rock-salt CaS by DFT-LDA → longitudinal speed of sound in a polycrystal 6.795 km/s, transverse speed of sound in a polycrystal 4.041 km/s, elastic Debye temperature 478.9 K
La2NiZnI (space group P-6m2, hexagonal) by r²SCAN+rVV10 → formation energy -0.8 eV per atom
FeTi2CSn (space group P4/mmm, tetragonal) by revPBE (remark: not the ground state; doubtful: it includes the strain energy of another functional's geometry) → formation energy -0.4 eV per atom
CsLiMn2As2 (space group Pmmn) by r²SCAN+rVV10 → formation energy -0.6 eV per atom
β1-Ni3Si, +0.8% axial strain in the [111] direction by DFT (PBE) (remark: doubtful) → density of states within about 0.2 eV of the Fermi level 0.480 states/eV per atom
Ca2NiGe (space group Cmcm, orthorhombic) by r2SCAN meta-GGA → volume 21 Å³ per atom
ZrPdSi (space group F-43m) by rev-vdW-DF2 → formation energy -0.8 eV per atom
ScAuAl (space group P63mc) by PET-OMat-S (machine-learned potential) → lowest optical phonon at the zone centre (negative if imaginary) 48.78 cm⁻¹
Ca4Ga3Si5 (space group Pmm2, orthorhombic), wavelength: 555, thickness: 10 by PBEsol, for the best-conducting or the mean polarisation (remark: above a zero of ε1 at 1.68 eV that is too damped to count) → energy of the lowest plasmon for the best-conducting or the mean polarisation 13.77 eV
KSnP (space group P6_3mc, hexagonal) by PET-OMAD-S+D3(BJ) (machine-learned potential) → formation energy -0.4 eV per atom
Cs3LaI4Br2 (space group P-4, tetragonal) by r2SCAN meta-GGA → computed band gap 3.8 eV
Ta2Re3 (space group R-3m, rhombohedral) by r2SCAN meta-GGA → lowest optical phonon at the zone centre (negative if imaginary) 143.7 cm⁻¹
TaFeP (space group Pnma, orthorhombic) by r2SCAN meta-GGA → density 11.92 g/cm³, cohesive energy 6.07 eV/atom, states at Fermi level 0.231 per eV per atom
cubic AlAs, +1.6% axial strain in the [001] direction by PBE+D3 → lowest optical phonon at the zone centre (negative if imaginary) 348.1 cm⁻¹
Ca3CTe (space group Pm-3m, cubic) by HSE06 hybrid DFT → computed band gap 0.0 eV
NaIn(CO3)2 (space group Pbca, orthorhombic) by HSE06 hybrid DFT → volume 12 Å³ per atom
CsInPo2 (space group I4/mcm, tetragonal) by r²SCAN+rVV10 → density 6.73 g/cm³, energy above competing phases -65 meV/atom, cohesive energy 2.83 eV/atom
SiHF3 (space group C2/m, monoclinic) by HSE06 hybrid DFT → computed band gap 9.7 eV
La2RuI2 (space group R3m, rhombohedral) by optB86b-vdW → density 6.25 g/cm³
CaC2 (space group I4/mmm, tetragonal), +1.6% biaxial strain parallel to (100) by DFT (PBEsol) → computed smallest direct gap 2.164 eV
Te4S (space group P3_221, trigonal) by r2SCAN meta-GGA → density-of-states mass of the electrons 0.53 mₑ, electron mass in the lightest direction 0.26 mₑ, electron mass in the heaviest direction 0.33 mₑ, electrons' distance to the next band at their edge 0.91 eV, density-of-states mass of the holes 2.97 mₑ, hole mass in the lightest direction 0.27 mₑ
rock-salt HfN by optB86b-vdW → volume 12 Å³ per atom [measured: volume 11.53 Å³/atom (diffraction)]
RbNi2Se3 (space group R-3m) by r²SCAN+rVV10 (remark: without LO-TO splitting) → highest zone-center phonon frequency 295 cm⁻¹
double perovskite Ba2MnWO6 by r²SCAN+rVV10 → largest atomic moment 4.16 μB, magnetisation 0.00 T, lead of parallel spins over the best other order -18 meV per magnetic atom [measured: ordered moment 4.5 μB (for Mn, give or take 0.1, at 2 K, by neutron diffraction, on a powder)]